Crystal & Symmetry & Case & Functional & Remark & Result & lab value \\
\hline
Zn$_2$PN$_3$ & Cmc2$_1$ & As$_{N}$ center (next to 1 P), 1/18 substitution & HSE06 & - & computed largest gap near E$_F$ 2.986 eV; computed energy gap between occupied and unoccupied states 2.986 eV & undoped Zn2PN3 (Cmc21): band gap 3.8 eV (powder, 295 K, diffuse reflectance) \\
TiV5(PO4)6 & P1 & - & r2SCAN+U & - & Bader volume averaged over Ti sites 6.8 Å3; Bader volume averaged over V sites 8.9 Å3; Bader volume averaged over P sites 2.8 Å3; Bader volume averaged over O sites 15.0 Å3 & - \\
TlBiZnCl$_6$ & P$\bar{3}$1c & - & r2SCAN+rVV10 & - & hull distance 46 meV per atom; cohesive energy E$_c$ 2.88 eV/atom; ρ$_{calc}$ 4.33 g/cm^3; SOC-corrected formation energy -1.199 eV/atom & - \\
K$_2$CdNpS$_4$ & P2/m & - & r2SCAN+rVV10 & - & absolute value of the spin moment μ$_S$ at the Np site (SOC included) 2.78 μB & - \\
C$_4$H$_{12}$Cu$_3$Mo$_2$N$_2$O$_{10}$ & P$\bar{1}$ & - & HSE06 & - & computed E$_g$ (direct) 3.52 eV & - \\
La8P4Se3 & C2/m & - & r2SCAN+rVV10 & - & Fermi-level DOS projected onto La 5d orbitals (per eV per La atom) 0.77; Fermi-level DOS projected onto La 4f orbitals (per eV per La atom) 0.088; Fermi-level DOS projected onto P 3p orbitals (per eV per P atom) 0.084; Fermi-level DOS projected onto Se 4p orbitals (per eV per Se atom) 0.055 & - \\
CaTaRh2 & P4/mmm & - & r²SCAN & - & density of states at the Fermi energy including spin-orbit interaction 0.69 per eV per atom; cohesive energy with SOC 5.55 eV/atom & - \\
CaY$_2$Pt$_9$ & R$\bar{3}$m & - & r²SCAN & - & DOS at E$_F$ 0.75 per eV per atom & - \\
amorphous Al2SiO5 & - & interstitial N, mean over sites & HSE06 & this method missed its lab check; a learned potential made the glass; HSE06 spreads holes too much in silica; often inside a band & vertical charge transition level above the VBM, charge 0 to +1 -0.18 eV; vertical defect level below E$_c$, charge state 0 to +1 5.95 eV & - \\
K$_2$MgCoH$_6$ & P$\bar{3}$m1 & (11$\bar{2}$0) facet, 11.5-Å-thick slab & PBEsol & - & surface energy σ 0.27 J/m² & - \\
Ir3In2Sn2 & C2/m & - & r²SCAN & - & hyperbolic spectral bandwidth Δ(ħω) 0.00 eV; average interband dielectric loss factor ε″ over the 800–2500 nm band 38 & - \\
Ca$_2$PtCu$_4$Ge$_3$ & P$\bar{4}$m2 & - & r²SCAN & - & Bader volume averaged over Ca sites 13.4 Å3; Bader volume averaged over Pt sites 23.1 Å3; Bader volume averaged over Cu sites 15.2 Å3; Bader volume averaged over Ge sites 20.3 Å3 & - \\
Ti$_3$Au & P4/mmm & - & r²SCAN & - & formation energy per atom -0.26 eV/atom & - \\
AgCuGa$_2$Te$_2$Se$_2$ & C2 & conduction-band electrons & HSE06+SOC & - & max. power factor/τ (Seebeck magnitude ≥ 100 μV/K, T = 300 K) 1.3 ×10¹⁰ W/(m K² s); max. power factor/τ (Seebeck magnitude ≥ 100 μV/K, T = 600 K) 3.5 ×10¹⁰ W/(m K² s); max. power factor/τ (Seebeck magnitude ≥ 100 μV/K, T = 900 K) 12 ×10¹⁰ W/(m K² s) & - \\
TlPrP$_2$S$_7$ & P2$_1$/c & - & r2SCAN+rVV10 & 4f levels left out & hull distance 0.0 meV per atom; ρ$_{calc}$ 3.90 g/cm^3; SOC-corrected formation energy -0.885 eV/atom & - \\
Ca$_2$VIr$_3$ & P6$_3$/mmc & (10$\bar{1}$0) facet, 9.5-Å-thick slab & r²SCAN & - & average nearest-neighbor distance ⟨d$_{NN}$⟩ 2.659 Å; slab thickness d between the centres of the outermost atoms 8.371 Å; shortest interatomic distance d$_{min}$ 2.482 Å & - \\
C$_2$H$_8$CdN$_4$O$_8$Re$_2$S$_2$ & P$\bar{1}$ & - & r2SCAN+rVV10 & - & hull distance 100 meV per atom; cohesive energy E$_c$ 4.56 eV/atom; ρ$_{calc}$ 3.87 g/cm^3; SOC-corrected formation energy -0.869 eV/atom & - \\
Ba$_2$AgAl$_2$ & C2/c & - & r²SCAN & - & electric field gradient V$_{zz}$ at Ba 11.6 ×10²¹ V/m²; EFG asymmetry (Ba) 0.88; modulus of the barium nuclear quadrupole coupling e²Qq/h 66.2 MHz; highest pure quadrupole resonance frequency of barium 37.1 MHz; electric field gradient V$_{zz}$ at Ag 8.65 ×10²¹ V/m²; EFG asymmetry (Ag) 0.78 & - \\
ScNbO4 & Cmmm & - & r²SCAN & - & bulk modulus B$_0$ 203 GPa & - \\
Ruddlesden–Popper Sr$_3$Ti$_2$O$_7$ & I4/mmm & - & r2SCANh & - & net magnetization 0.00 μB/atom & - \\
Ca$_2$SnVO$_6$ & P2$_1$/c & at T = 300 K & r2SCAN+U & - & phononic part of the thermal conductivity for heat flow along the crystallographic a axis 6.0 W/m-K; b-axis lattice thermal conductivity 5.7 W/m-K; lattice thermal conductivity along the c axis 6.5 W/m-K & - \\
FeB & Cmcm & - & r²SCAN & - & ε′(633 nm) 0.25; Im(ε) at 633 nm 17 & - \\
CaMgSn & Pnma & - & r2SCAN, for the best-conducting or the mean polarisation & - & photon energy for an interband contribution of 1 to the imaginary permittivity (light polarized along the best-conducting direction or polarization-averaged) 0.87 eV & - \\
Sc3Hf2N4 & R-3m & - & PET-OMAD-S (machine-learned potential) & - & Voigt–Reuss–Hill shear modulus 88.25 GPa; Hill Young's modulus E$_H$ 225.1 GPa; C$_{11}$ 349.2 GPa; C$_{12}$ 91.02 GPa; C$_{13}$ 83.50 GPa; C$_{33}$ 294.2 GPa & - \\